Computed values

compound & symmetry & theory & remark & result & expt. \\
\hline
Gd5Ge3C & P63/mcm & DFT-r2SCAN & - & largest local moment 7.21 μB; μ0M 0.00 T; spin polarization ratio at the Fermi energy (absolute value) 0.00 %; min(E_non-FM) − EFM -5 meV per magnetic atom & - \\
CrFe3As3 & P21/m & r2SCAN+rVV10 & the magnetic order is undecided & largest local moment 3.10 μB; μ0M 1.24 T; spin polarization ratio at the Fermi energy (absolute value) 5 %; min(E_non-FM) − EFM 3 meV per magnetic atom & - \\
Ce2CuGa3 & P3m1, no. 156 & DFT-r2SCAN & the magnetic order is undecided & largest local moment 0.99 μB; μ0M 0.00 T; spin polarization ratio at the Fermi energy (absolute value) 0.00 %; min(E_non-FM) − EFM -3 meV per magnetic atom & - \\
Li9Al13Cr6O30 & P-1 & r2SCAN+U & - & largest local moment 2.95 μB; μ0M 0.00 T; spin polarization ratio at the Fermi energy (absolute value) 0.00 %; min(E_non-FM) − EFM -290 meV per magnetic atom & - \\
Fe2SiO3Se & I4/mmm, no. 139 & r2SCAN+rVV10 & - & largest local moment 3.22 μB; μ0M 0.00 T; min(E_non-FM) − EFM -63 meV per magnetic atom & - \\
Ba24Sr11InO36 & Pm & DFT-r2SCAN & the magnetic order is undecided & largest local moment 0.09 μB; μ0M 0.01 T & - \\
KSc2NbS4 & P2/c & DFT-r2SCAN & - & largest local moment 1.03 μB; μ0M 0.00 T; spin polarization ratio at the Fermi energy (absolute value) 0.00 %; min(E_non-FM) − EFM -143 meV per magnetic atom & - \\
TbCu3FeTi3O12 & R-3 & r2SCAN+U & 4f moments left out & largest local moment 3.99 μB; μ0M 0.11 T; min(E_non-FM) − EFM -23 meV per magnetic atom & - \\
CuAu-type NiPt & - & DFT-r2SCAN & - & largest local moment 0.97 μB; μ0M 0.57 T; spin polarization ratio at the Fermi energy (absolute value) 61 %; min(E_non-FM) − EFM 37 meV per magnetic atom & Ni0.5Pt0.5 (alloy, Fm-3m): ordered moment 0.28 μB (for Ni, magnetic diffuse neutron scattering); NiPt (disordered, Fm-3m): saturation moment per atom 0.25 μB (disordered, vibrating sample magnetometer) \\
Ba6Mn5O13 & C2, no. 5 & DFT-r2SCAN & - & largest local moment 3.90 μB; μ0M 0.00 T; min(E_non-FM) − EFM -269 meV per magnetic atom & - \\
ScZr5ZnSb & C2, no. 5 & r2SCAN+rVV10 & the magnetic order is undecided & largest local moment 0.19 μB; μ0M 0.00 T; spin polarization ratio at the Fermi energy (absolute value) 0.00 %; min(E_non-FM) − EFM -1 meV per magnetic atom & - \\
Pd3C2 & P-1, no. 2 & DFT-r2SCAN & the magnetic order is undecided & largest local moment 0.48 μB; μ0M 0.23 T; spin polarization ratio at the Fermi energy (absolute value) 80 %; min(E_non-FM) − EFM 0.0 meV per magnetic atom & - \\
Tb2Sc2Ge2H3 & I4/mmm, no. 139 & DFT-r2SCAN & 4f moments left out & largest local moment 0.14 μB; μ0M 0.04 T; spin polarization ratio at the Fermi energy (absolute value) 61 %; min(E_non-FM) − EFM 17 meV per magnetic atom & - \\
CoAl2Se4 & I-4, no. 82 & r2SCAN+rVV10 & - & largest local moment 2.38 μB; μ0M 0.00 T; min(E_non-FM) − EFM -10 meV per magnetic atom & - \\
Ni16GaSn15O48 & R3, no. 146 & r2SCAN+U & the magnetic order is undecided & largest local moment 1.71 μB; μ0M 0.41 T; spin polarization ratio at the Fermi energy (absolute value) 100 %; min(E_non-FM) − EFM 0.0 meV per magnetic atom & - \\
YZrIrO6 & Pca21, no. 29 & r2SCAN+rVV10 & - & largest local moment 0.55 μB; μ0M 0.00 T; min(E_non-FM) − EFM -86 meV per magnetic atom & - \\